Formula, Space group, Theory, Result, measured
ScNiSi3, Cmmm, r2SCAN meta-GGA, resistivity ρa at T = 300 K 16 μΩ·cm; ρ (I ∥ b) at 300 K 69 μΩ·cm; resistivity ρc at T = 300 K 20 μΩ·cm, -
AlB2-type TaB2, P6/mmm, PBEsol + SOC, resistivity ρa at T = 300 K 11 μΩ·cm; resistivity ρc at T = 300 K 10 μΩ·cm, "resistivity 14 μΩ cm (295 K, handbook value)"
Zr6RuTe2, P-62m, PBEsol + SOC, resistivity ρa at T = 300 K 130 μΩ·cm; resistivity ρc at T = 300 K 26 μΩ·cm, -
Sm3Rh2, R-3, r2SCAN meta-GGA, resistivity ρa at T = 300 K 170 μΩ·cm; resistivity ρc at T = 300 K 170 μΩ·cm, -
SrRh6SiAs3, P-6m2, r2SCAN meta-GGA, resistivity ρa at T = 300 K 31 μΩ·cm; resistivity ρc at T = 300 K 40 μΩ·cm, -